Calculations on tetragonal Cd3MnO4 (I4/mmm) (element: O) with r²SCAN+U, harmonic, at constant volume yield a phonon heat capacity at 298 K in the harmonic approximation (r2SCAN+U) of 176.0 J/(mol K). With r²SCAN+rVV10, we obtain for amorphous Al0.75Hf0.1Zr0.1Si0.05O1.625 (remark: a learned potential made the glass) a S_vib(300 K) of 1.74 k_B per atom and a zero-point energy of 86.9 meV atom⁻¹. Calculations on K3Ta3Si2O13 (P-62m) with r²SCAN yield a S_vib at 50 K of 34 J/(mol K), a S_vib at 100 K of 122 J/(mol K), a S_vib at 200 K of 296 J/(mol K), a S_vib at 298 K of 439 J/(mol K), a S_vib at 600 K of 743 J/(mol K) and a S_vib at 1000 K of 993 J/(mol K). With r²SCAN, we obtain for tetragonal VNi14Zn (P4/mmm) a ΔE_hull of 37 meV atom⁻¹, an atomization energy per atom of 4.52 eV per atom, a D(E_F) of 1.01 per eV per atom, an unrenormalized Sommerfeld coefficient γ_0 of 38.1 mJ/(mol K²) and a ρ of 9.06 g cm⁻³. Calculations on monoclinic neodymium niobate (NdNbO4) with r²SCAN, quasi-harmonic to first order, at constant pressure, with the electrons' part, if any yield a heat capacity at constant pressure at 300 K (r2SCAN) of 119.4 J/(mol K). Calculations on orthorhombic NpSiH (Cmcm) with r²SCAN yield a ΔE_hull of 0.0 meV atom⁻¹, an atomization energy per atom of 4.46 eV per atom, a D(E_F) of 0.22 per eV per atom, an unrenormalized Sommerfeld coefficient γ_0 of 1.56 mJ/(mol K²), a ρ of 9.54 g cm⁻³ and a formation energy E_f calculated with spin–orbit coupling (SOC) of -0.638 eV per atom. With r²SCAN+rVV10, we obtain for 1T-niobium diselenide (NbSe2) (P-3m1) a ΔE_hull of 47 meV atom⁻¹, an atomization energy per atom of 5.02 eV per atom, a D(E_F) of 0.60 per eV per atom, an unrenormalized Sommerfeld coefficient γ_0 of 4.23 mJ/(mol K²) and a ρ of 6.30 g cm⁻³. As measured, NbSe2 (2H, P63/mmc) has a density of 6.3 g/cm³. As measured, NbSe2 (P63/mmc) has a Sommerfeld coefficient of 19.08 mJ/(mol K²) (from 0.6 to 10 K, by relaxation calorimetry, on a single crystal). Calculations on LaWC2 (Pnma) with r²SCAN yield a ΔE_hull of 65 meV atom⁻¹, an atomization energy per atom of 6.98 eV per atom, a D(E_F) of 0.29 per eV per atom, an unrenormalized Sommerfeld coefficient γ_0 of 2.72 mJ/(mol K²), a ρ of 9.61 g cm⁻³ and a formation energy E_f calculated with spin–orbit coupling (SOC) of -0.185 eV per atom.